Values from experiment

formula, source, unit cell volume
"Ba2UFeO6 (perovskite, Fm-3m, 40 atoms per cell)", measured, "584.5 Å³, or 14.61 Å³ per atom"
"EuPd2As2 (ThCr2Si2-type, collapsed tetragonal, I4/mmm, Z = 2, 300 K, powder XRD)", measured, "190.7 Å³, or 19.07 Å³ per atom"
"SiC (15R, R3m, hexagonal axes, Z = 15, 300 K)", measured, "308.1 Å³, or 10.27 Å³ per atom"
"PtSbTe (P213, Z = 4)", measured, "272.1 Å³, or 22.67 Å³ per atom"
"HoInAu (P-62m, Z = 3, diffraction)", measured, "198.2 Å³, or 22.02 Å³ per atom"
"K3Ta3(BO6)2 (P-62m, Z = 1, 295 K)", measured, "260.4 Å³, or 13.02 Å³ per atom"
"Zr6Co23 (Fm-3m, Z = 4, diffraction)", measured, "1527 Å³, or 13.17 Å³ per atom"
"CaO (Fm-3m, 8 atoms per cell, room temperature or extrapolated to static limit)", measured, "109.9 Å³, or 13.74 Å³ per atom"
"EuCl2 (CaF2 type, Fm-3m, Z = 4, metastable precipitates in NaCl crystal, X-ray diffraction)", measured, "338.5 Å³, or 28.21 Å³ per atom"
"MgO (Fm-3m, 8 atoms per cell)", measured, "74.51 Å³, or 9.31 Å³ per atom"
"ZrCr2 (C15, Fd-3m, Z = 8)", measured, "374 Å³, or 15.58 Å³ per atom"
"TiTeAs (Immm, 12 atoms per cell, 153 K, diffraction)", measured, "240 Å³, or 20.00 Å³ per atom"